{"formula": "Ti10In3Sb3", "sg": "P-62m", "xc": "DFT (r2SCAN)", "average volume per atom [Å^3/atom]": 19}
{"formula": "cubic NO2", "sg": "Im-3", "xc": "rVV10", "average volume per atom [Å^3/atom]": 13, "measured": "volume = 12.94 Å³/atom (100 K, diffraction)"}
{"formula": "Sc₂Ca₂O₅", "sg": "P4/mmm, #123", "xc": "hybrid DFT (HSE06)", "average volume per atom [Å^3/atom]": 14}
{"formula": "Ga₃In₅Te₄Se₄", "sg": "P3m1, #156", "case": "at a pressure of 6 GPa", "xc": "HSE06+D3", "average volume per atom [Å^3/atom]": 26}
{"formula": "bismuthinite (bismuth(III) sulfide)", "sg": "Pnma, #62", "xc": "optB88-vdW", "average volume per atom [Å^3/atom]": 26, "measured": "volume = 25.11 Å³/atom (diffraction)"}
{"formula": "RhAuCd4", "sg": "P4/mmm", "xc": "hybrid DFT (HSE06)", "average volume per atom [Å^3/atom]": 22}
{"formula": "Na2MgRhO4", "sg": "P2/m", "xc": "DFT (r2SCAN)", "average volume per atom [Å^3/atom]": 11}
{"formula": "Sc₂SbS", "sg": "R3̄m, #166", "xc": "optB88-vdW", "average volume per atom [Å^3/atom]": 21}
{"formula": "IrCo2Ni", "sg": "P-6m2", "xc": "DFT (r2SCAN)", "average volume per atom [Å^3/atom]": 12}
{"formula": "Al6Si6B7N7Se6", "sg": "P3", "xc": "r²SCAN+rVV10", "average volume per atom [Å^3/atom]": 18}
{"formula": "NiRhAl2", "sg": "Fm-3m", "xc": "DFT (r2SCAN)", "average volume per atom [Å^3/atom]": 13}
{"formula": "IrCoW₂", "sg": "Pmma, #51", "case": "(1,1) superlattice", "xc": "PET-OMat-S (machine-learned potential)", "average volume per atom [Å^3/atom]": 14}
{"formula": "Cd₂CaSr", "sg": "Fm3̄m, #225", "xc": "PET-MAD-S 1.6 (machine-learned potential)", "average volume per atom [Å^3/atom]": 30}
{"formula": "CoFe₄Hf", "sg": "F4̄3m, #216", "xc": "PET-OMat-S (machine-learned potential)", "average volume per atom [Å^3/atom]": 13}
{"formula": "ZnAl2GeO6", "sg": "R3", "xc": "SevenNet-l3i5+D3(BJ) (machine-learned potential)", "average volume per atom [Å^3/atom]": 9}
{"formula": "Y2Zr", "sg": "C2/m", "xc": "DFT (r2SCAN)", "average volume per atom [Å^3/atom]": 30}
{"formula": "cubic AlPt₃", "case": "[111] axis strained uniaxially by -1.5%", "xc": "r²SCAN+SOC", "average volume per atom [Å^3/atom]": 15}
{"formula": "Al₂ScP₆", "sg": "P6/mmm, #191", "xc": "MACE-MPA-0 (machine-learned potential)", "remark": "doubtful: it relaxed to a cell whose proportions differ from the given one's by over 8%", "average volume per atom [Å^3/atom]": 19}
{"formula": "Zn₂PdHf₃", "sg": "P4mm, #99", "xc": "DFT (r2SCAN)", "average volume per atom [Å^3/atom]": 18}
{"formula": "AgCs₃", "sg": "P6₃/mcm, #193", "xc": "DFT (r2SCAN)", "average volume per atom [Å^3/atom]": 87}
{"formula": "SnRuLa₃", "sg": "Pm3̄m, #221", "case": "at a pressure of 2 GPa", "xc": "DFT-PBEsol", "average volume per atom [Å^3/atom]": 30}
{"formula": "SnGe₄", "sg": "C2/m, #12", "xc": "DFT-PBEsol", "average volume per atom [Å^3/atom]": 25}
{"formula": "CuZnAs", "sg": "P63mc", "case": "+2.4% biaxial strain in the (11-20) plane", "xc": "DFT (LDA)", "average volume per atom [Å^3/atom]": 18}
{"formula": "PuSr₃O₆", "sg": "R3̄, #148", "xc": "r²SCAN+U", "average volume per atom [Å^3/atom]": 17}
{"formula": "AuPtMg₂Sb₂", "sg": "P4̄m2, #115", "xc": "DFT-PBEsol", "average volume per atom [Å^3/atom]": 21}
{"formula": "YAgIn6", "sg": "Cmmm", "xc": "DFT (r2SCAN)", "average volume per atom [Å^3/atom]": 25}
{"formula": "MnSrSi₂O₆", "sg": "C2/c, #15", "xc": "r²SCAN+U", "average volume per atom [Å^3/atom]": 12}
{"formula": "Re₃N", "sg": "P6̄m2, #187", "xc": "DFT (r2SCAN)", "average volume per atom [Å^3/atom]": 12}
{"formula": "AgSrSi₃", "sg": "I4mm, #107", "xc": "hybrid DFT (HSE06)", "average volume per atom [Å^3/atom]": 20}
{"formula": "Sc3AlPb", "sg": "Pm-3m", "xc": "PET-OMAD-S (machine-learned potential)", "average volume per atom [Å^3/atom]": 26}
{"formula": "Y₃PS₂", "sg": "P3̄m1, #164", "xc": "hybrid DFT (HSE06)", "average volume per atom [Å^3/atom]": 21}
{"formula": "Ca(HF2)2", "sg": "Fddd", "xc": "DFT (r2SCAN)", "average volume per atom [Å^3/atom]": 11}